Compound, Symmetry, System, Theory, Remark, Result, measured
amorphous Al0.6B0.4O0.91N0.39 on GaN, -, -, r²SCAN, a learned potential made the glass, gate dielectric density 2.41 g cm⁻³; high-frequency dielectric constant of the insulator 2.73, -
O2 Pu2 S1, P3̄m1, -, r²SCAN+U and PBEsol+U, -, highest polar longitudinal optical phonon frequency 512 cm^-1, -
Ba1 Co1 O2, P3₁21, -, HSE, -, computed Eg^dir 2.76 eV, -
Ge2 Hf3 Nb3 Si1, P6̄2m, lattice fixed to that of Ti₃Nb₃Ge₂Si, r²SCAN, -, spectral reflectance at 589 nm 57.76 %; real refractive index (589 nm) 4.399; extinction coefficient at 589 nm 3.537; real refractive index (193 nm) 1.555; extinction coefficient at 193 nm 2.311, -
NiGe2, Cmce, +2% biaxial strain in the (010) plane, optB88-vdW, -, electronic density of states near the Fermi level (within about 0.4 eV) 0.382 states/eV per atom, -
In1 K2 S4 Sc1, P3̄m1, -, HSE, -, mean atomic volume 23 Å³ per atom, -
NaTiO(PO4), P21/c, -, r²SCAN, -, avg. on-site spring constant k of Na 56 N/m; avg. on-site spring constant k of Ti 380 N/m; avg. on-site spring constant k of P 963 N/m; avg. on-site spring constant k of O 316 N/m, -
Cl6 Fe1 K1 Mn1, P312, -, r²SCAN+U+rVV10, -, zz component of the K electric-field-gradient tensor in its principal axis system -0.89 ×10²¹ V/m²; quadrupole asymmetry parameter for potassium 0.00; K quadrupolar coupling constant CQ (absolute value) 1.30 MHz; position of the highest-frequency peak in the potassium NQR spectrum 0.649 MHz; zz component of the Mn electric-field-gradient tensor in its principal axis system 0.58 ×10²¹ V/m²; quadrupole asymmetry parameter for manganese 0.00, -
Bi2 Sc3 Te1, Fddd, -, r²SCAN+rVV10, -, Sc 3d electron count per atom (filled states) 1.8; centre of gravity of the occupied Sc 3d states with respect to the Fermi energy -2.67 eV; Bi 6s electron count per atom (filled states) 1.7; centre of gravity of the occupied Bi 6s states with respect to the Fermi energy -11.54 eV; Bi 6p electron count per atom (filled states) 4.0; centre of gravity of the occupied Bi 6p states with respect to the Fermi energy -2.99 eV, -
Cl5 Cs2 S1 U1, I4mm, -, r²SCAN+U, -, maximum sphere-projected spin moment 1.14 μB, -
NbW2Al, I41/amd, -, optB88-vdW, doubtful: it includes the strain energy of another functional's geometry, total-energy difference E − E(ordered I4/mmm) -9.925 meV/atom, -
Pd6 Y1 Zn5, Cmmm, -, r²SCAN, -, Y 4d PDOS at EF (states/eV/Y atom) 0.51; Pd 4d PDOS at EF (states/eV/Pd atom) 0.12; Zn 3d PDOS at EF (states/eV/Zn atom) 0.007, -
C1 Cd1 N2, R3̄m, -1.5% isotropic strain within the (112̄0) plane, r²SCAN, -, lowest q = 0 optical phonon frequency ν_opt (minus sign if imaginary) 204.2 cm^-1; Tr(κL)/3 at 300 K 7.789 W m-1 K-1; lattice contribution to the thermal conductivity normal to the c axis at 300 K 6.812 W m-1 K-1; lattice thermal conductivity κL along c at 300 K 9.743 W m-1 K-1; mean κ_lat of the monoisotopic crystal at T = 300 K 7.862 W m-1 K-1, -
Si₃N₄ (101̄0) (P6₃/m)/PbSe (111) (Fm3̄m) interface, -, -, r²SCAN+rVV10 with HSE06 band edges, -, valence band offset (Si₃N₄ relative to PbSe) -1.22 eV; conduction band offset (Si₃N₄ relative to PbSe) 4.26 eV, -
Cu3Ga, I4/mmm, -, r²SCAN, "metallic, and in good metals electrons carry most of the heat", bulk modulus divided by modulus of rigidity 3.61; vl 4.79 km s⁻¹; transverse elastic wave velocity vt 2.15 km s⁻¹; average speed of sound 2.43 km s⁻¹; Debye temperature (ΘD) 315 K; glass limit of κ_lat 0.96 W m-1 K-1, -
K1 Li1 Pa1 Te3, Cmcm, -, r²SCAN+rVV10, -, absolute value of the spin moment μS at the Pa site (SOC included) 0.98 μB, -
Ge1 O4 Ti1, I4̄m2, -, r²SCAN, -, lowest q = 0 optical phonon frequency ν_opt (minus sign if imaginary) 197.9 cm^-1, -
Au1 Pt4 Pu1, F4̄3m, -, r²SCAN, -, DOS(EF) 0.78 per eV per atom, -
ordered Cs₁.₅Na₁.₅P, P3m1, -, PBE0, -, computed minimum vertical band gap 0.837 eV, -
CuAu-type In₀.₅Ga₀.₅P, -, +1.2% isotropic strain within the (001) plane, mBJ, -, me* 0.16 m_e, "In0.5Ga0.5P (alloy, F-43m): electron mass = 0.092 m_e (film, optically detected cyclotron resonance)"
Ga1 O1 Sc3, C2/m, -, r²SCAN, -, O 2p electron count per atom (filled states) 4.9; centre of gravity of the occupied O 2p states with respect to the Fermi energy -6.47 eV, -
Zn2GaO2N, Cmc21, -, HSE, -, computed band gap 2.6 eV, -
ordered In₀.₈Al₀.₂P₀.₈Sb₀.₂, R3m, "[0001] axis strained by +1%, remaining dimensions unchanged", mBEEF, -, computed band gap 0.0 eV, -
Ga2 Mg1 Se2 Te2, C2, -, r²SCAN and r²SCAN+rVV10, signs depend on the cell's orientation, lattice contribution to the linear electro-optic coefficient r12 0.36 pm/V; lattice contribution to the linear electro-optic coefficient r43 -0.79 pm/V; lattice contribution to the linear electro-optic coefficient r61 -0.06 pm/V; lattice contribution to the linear electro-optic coefficient r32 0.16 pm/V; lattice contribution to the linear electro-optic coefficient r52 0.13 pm/V; lattice contribution to the linear electro-optic coefficient r41 0.06 pm/V, -